BiCrWO6 [P42nm], temperature: 300 K | r²SCAN+U | frequency below which heat is carried (50%) 57 cm-1 | frequency below which heat is carried (90%) 321 cm-1
CoCuNiSi3 [R3m] | MS2 | density of states within about 0.4 eV of the Fermi level 0.460 states/eV per atom
TiW4Si3 [I4/mcm] | the RPA on formation and cohesion (on r²SCAN's orbitals) (remark: from hcp Ti) | formation energy by the RPA -0.26 eV per atom
K15In7Ir8O30 [P-1] | the study of doping limits (r²SCAN, against HSE06's band edges) | p-type doping limit above the valence-band top -2.16 eV | n-type doping limit below the conduction-band bottom 2.18 eV
Sc3Zn2Ga [P-3m1], ε_biax = -0.8% in the (0001) plane | DFT (PBEsol) | volume 17.8 Å³/atom
Zn2Si2SbAs3 [C2] | HSE06 + spin-orbit coupling | undoped Seebeck coefficient (best conducting, 900 K) -254 μV/K | undoped Seebeck coefficient (second, 900 K) -260 μV/K | undoped Seebeck coefficient (third, 900 K) -74 μV/K
Li2NiOF2 [P4/nmm] | r²SCAN+rVV10 | shear modulus 73 GPa | Young's modulus 181 GPa
P42/nmc ZrO2(100), distorted by relaxation, on P-6m2 WC(11-20) | r²SCAN+rVV10 (remark: this method missed its lab check) | static permittivity of the film's bulk crystal along the normal 65.0 | electronic permittivity of the film's bulk crystal along the normal 5.29
zinc metavanadate [P-31m] | DFT (r2SCAN) | bulk modulus 165 GPa; vs observed: ZnV2O6 (monoclinic ambient phase, C2/m): bulk modulus = 129 GPa (300 K, high-pressure synchrotron powder XRD)
Fm-3m Ag(100) on P4/nmm ThOSe(001) | r²SCAN+rVV10 | shortest distance across 3.01 Å | interface dipole -0.421 eV
Sc2MgSiC [P4/mmm] | DFT (r2SCAN) | mean interband ε2 from 800 to 2500 nm 15
Sc2GaN3 [I4/mmm], at 9 GPa | WC+SOC | theoretical smallest direct gap 0.347 eV
La3Sb [Pm-3m] | r²SCAN+rVV10 | energy of formation -0.75 eV/atom
kyanite (Al2SiO5) [P-1], holes | r²SCAN + spin-orbit coupling | Seebeck coefficient at 600 K (doping 1e+18 per cm³) 752 μV/K | Seebeck coefficient at 600 K (doping 1e+19 per cm³) 553 μV/K | Seebeck coefficient at 600 K (doping 1e+20 per cm³) 355 μV/K | Seebeck coefficient at 600 K (doping 1e+21 per cm³) 162 μV/K
BeMgSnSiP4 [I-4] | DFT (r2SCAN) | lowest optical phonon at the zone centre (negative if imaginary) 126.5 cm⁻¹ | mean electronic relative permittivity 8.739 | long-wavelength refractive index (mean over directions) 2.956
glassy (HfO2)0.65(PbO)0.25(SiO2)0.1 | r²SCAN+rVV10 (remark: a learned potential made the glass) | density 8.46 g/cm³